formula  symmetry  method  remark  result  experiment
C6H8F5NS  P-1  DFT-HSE06  -  theoretical least direct gap 5.06 eV; theoretical band gap with spin-orbit coupling 5.02 eV  -
CrTa2O6  P42/mnm  DFT-HSE06  -  theoretical least direct gap 1.19 eV  -
Ti2SrBaO6  Cm  DFT-HSE06  -  theoretical least direct gap 3.88 eV; theoretical band gap with spin-orbit coupling 3.61 eV  Ti2SrBaO6 (alloy, Pm-3m): smallest direct gap = 3.96 eV (film, optical transmittance), band gap = 3.46 eV (film, optical absorption edge)
Y2OS2  P21/c  DFT-HSE06  -  theoretical least direct gap 3.69 eV; theoretical band gap with spin-orbit coupling 3.56 eV  -
Bi2Ag4O5  Pnna  GW (G0W0@r2SCAN)  -  theoretical least direct gap 2.87 eV; quasiparticle weight at valence top 0.74; quasiparticle weight at conduction bottom 0.78; theoretical band gap with spin-orbit coupling 2.70 eV; theoretical least direct gap with spin-orbit coupling 2.73 eV  -
YbSi2O2N2  P1  DFT-HSE06  -  theoretical least direct gap 2.29 eV; theoretical band gap with spin-orbit coupling 1.68 eV; theoretical least direct gap with spin-orbit coupling 1.68 eV  -
Cu2GeTeS2  Imm2  DFT-HSE06  -  theoretical least direct gap 1.23 eV; theoretical band gap with spin-orbit coupling 1.00 eV; theoretical least direct gap with spin-orbit coupling 1.22 eV  -
MgCuGeO4  Imma  r2SCAN+U  -  theoretical least direct gap 2.35 eV  -
TcCu2Cl6  R-3  DFT-HSE06  -  theoretical least direct gap 1.93 eV  -
BaKAsO4  Pnma  DFT-HSE06  -  theoretical least direct gap 6.03 eV; theoretical band gap with spin-orbit coupling 6.03 eV  -
Gd2Ge2O7  Fd-3m  DFT-HSE06  -  theoretical least direct gap 5.02 eV  -
C8H6CaO5  P21/c  DFT-HSE06  -  theoretical least direct gap 4.87 eV; theoretical band gap with spin-orbit coupling 4.83 eV  -
TbSmK2O4  P2/m  DFT-HSE06  4f levels left out  theoretical least direct gap 5.35 eV  -
Cu2BaO3  Pnma  r2SCAN+U  -  theoretical least direct gap 1.53 eV  -
TcHg2RbBr8  P-1  DFT-HSE06  -  theoretical least direct gap 1.65 eV  -
AuKRbAs  Ama2  DFT-HSE06  -  theoretical least direct gap 1.60 eV; theoretical band gap with spin-orbit coupling 1.51 eV; theoretical least direct gap with spin-orbit coupling 1.51 eV  -
W2ZnO5  P21  DFT-r2SCAN  -  theoretical least direct gap 1.19 eV  -
double perovskite InAgCs2F6  -  DFT-HSE06  -  theoretical least direct gap 4.14 eV  -
Cs2CrCl5·4H2O  C2/c  DFT-HSE06  -  theoretical least direct gap 4.69 eV  -
C7H10OS4Si  P-1  DFT-HSE06  -  theoretical least direct gap 3.88 eV; theoretical band gap with spin-orbit coupling 3.77 eV  -
C7H10N2  P21/c  DFT-HSE06  -  theoretical least direct gap 4.40 eV; theoretical band gap with spin-orbit coupling 4.30 eV  -
Fr5HCl4  Immm  DFT-HSE06  -  theoretical least direct gap 4.17 eV; theoretical band gap with spin-orbit coupling 3.62 eV; theoretical least direct gap with spin-orbit coupling 4.15 eV  -
orthorhombic BaCl2  -  DFT-HSE06  -  theoretical least direct gap 6.35 eV; theoretical band gap with spin-orbit coupling 6.29 eV  -
W2CuErO8  P2/c  DFT-HSE06  4f levels left out  theoretical least direct gap 2.27 eV; theoretical band gap with spin-orbit coupling 2.03 eV; theoretical least direct gap with spin-orbit coupling 2.21 eV  -
AlGa3P4  P-43m  DFT-HSE06  -  theoretical least direct gap 2.30 eV  -
Na8Sb2S  C2/m  r2SCAN+rVV10  -  theoretical least direct gap 0.92 eV; theoretical band gap with spin-orbit coupling 0.82 eV  -
CuFr2Cl5  I4mm  DFT-HSE06  -  theoretical least direct gap 1.33 eV; theoretical band gap with spin-orbit coupling 1.04 eV; theoretical least direct gap with spin-orbit coupling 1.30 eV  -
Li8CeS6  R-3  DFT-HSE06  -  theoretical least direct gap 2.69 eV; theoretical band gap with spin-orbit coupling 2.49 eV  -
CdNpF6  R-3  DFT-HSE06  -  theoretical least direct gap 4.25 eV  -
AlGaO3  Cc  DFT-HSE06  -  theoretical least direct gap 5.17 eV  AlGaO3 (alloy, R-3c): band gap = 6.45 eV (film, XPS energy-loss onset)
ameghinite (NaB3O7H4)  -  DFT-HSE06  -  theoretical least direct gap 7.42 eV; theoretical band gap with spin-orbit coupling 7.39 eV  -
Cu4B9Se9  P-1  DFT-HSE06  -  theoretical least direct gap 2.39 eV  -